Simulation summary

At the DFT-PBEsol level, YInN₂ (P3m1) (remark: doubtful) shows a mean electronic relative permittivity of 7.954 and a long-wavelength refractive index (mean over directions) of 2.820.
In the lab, Ni3Sn2S2 (R-3m) at ambient pressure shows a volume of 16.25 Å³/atom (diffraction). At the DFT-PBEsol level, shandite-type Ni3Sn2S2 (R-3m) (at 2.5 GPa) shows a volume of 15 Å³ per atom.
According to DFT-r2SCAN, VMo3 (Fm-3m) has a formation energy of -0.1 eV per atom.
At the DFT-r2SCAN level, Ni₄BeBH₂ (I422) shows a density of 7.31 g/cm³, a cohesive energy of 4.32 eV/atom and a states at Fermi level of 0.339 per eV per atom.